DFT results

AlInN2 [P3m1] by GGA-PBEsol => average volume per atom 12.9 Å³ per atom
Ge2LaNiSi [Imm2] by r²SCAN => average volume per atom 18.2 Å³ per atom
Ag2F4K [I4/mmm] by r2SCAN+rVV10 => average volume per atom 16.3 Å³ per atom
wurtzite aluminium nitride [P6_3mc], (0001) plane strained biaxially by +4.5% by MEAM (force field) => average volume per atom 10.7 Å³ per atom; vs experiment: unstrained AlN (P63mc): volume = 10.43 Å³/atom (diffraction)
SiY2 [R-3m] by GGA-PBEsol => average volume per atom 28.6 Å³ per atom
GeVZr [P4/nmm] by r²SCAN => average volume per atom 17.0 Å³ per atom
palladium (Pd) [Fm-3m] by PET-OMAD-S (machine-learned potential) => average volume per atom 14.5 Å³ per atom; vs experiment: volume = 14.75 Å³/atom (diffraction)
Be2BC [R3m] by r²SCAN => average volume per atom 7.6 Å³ per atom
beryllium carbonate (BeCO3) [R3] by HSE => average volume per atom 13.0 Å³ per atom
BiI3Se3Y2 [Pmmn] by r2SCAN+D4 => average volume per atom 36.4 Å³ per atom
calcite-type cadmium(II) carbonate, uniaxial [0001] strain of +1.5% by optB88-vdW => average volume per atom 11.9 Å³ per atom; vs experiment: unstrained CdCO3 (R-3c): volume = 11.39 Å³/atom (diffraction)
Cs2F12K2Ti3 [R-3m] by r2SCAN+U => average volume per atom 16.7 Å³ per atom
C3H4SeS [P-1] by r2SCAN+rVV10 => average volume per atom 13.4 Å³ per atom
AlCHfN [P3m1] by GGA-PBE => average volume per atom 11.3 Å³ per atom
B5Ti3Zn2 [Cmcm] by GGA-PBE => average volume per atom 10.2 Å³ per atom
AgMoO6P [C2] by r²SCAN => average volume per atom 14.9 Å³ per atom; vs experiment: AgMoO6P (P21/c): volume = 12.73 Å³/atom (diffraction)